Calculated properties

an estimate of Ce³⁺'s light (PBEsol ΔSCF and a learned potential's force constants, scaled to measurement) gives olivine-type Ca₂SiSe₄ an estimated Ce³⁺ 5d→4f emission energy of 2.37 eV.
an estimate of Ce³⁺'s light (r2SCAN+U ΔSCF and a learned potential's force constants, scaled to measurement) predicts that Al₅Ac₃O₁₂ (#230) has an estimated Ce³⁺ 5d→4f emission energy of 2.20 eV.
an estimate of Ce³⁺'s light (PBEsol ΔSCF and a learned potential's force constants, scaled to measurement) predicts that Ba₃CaBe₄C₂N₈ (#125) (site: Ba2) has an estimated Ce³⁺ 5d→4f emission energy of 2.39 eV.